1. LaMgBePN4 (space group P1), site: La2: PBEsol ΔSCF, scaled to measurement estimated lowest 4f→5d absorption energy of Ce³⁺ 2.14 eV
2. K4Li2Ba3Mg3H18 (space group P-3m1): r2SCAN+U ΔSCF, scaled to measurement (remark: in a strongly distorted host) estimated lowest 4f→5d absorption energy of Ce³⁺ 2.35 eV